First-principles data

Boltzmann equation in r2SCAN+rVV10 run on Cd2CaSb2 [P-3m1, #164], temperature: 300 finished: average κ_lat (r2SCAN+vdW, 300 K) = 2.19 W m⁻¹ K⁻¹ [experiment: thermal conductivity = 1.06 W/(m K) (295 K, less the electrons' part, measured total less a negligible Wiedemann-Franz part)]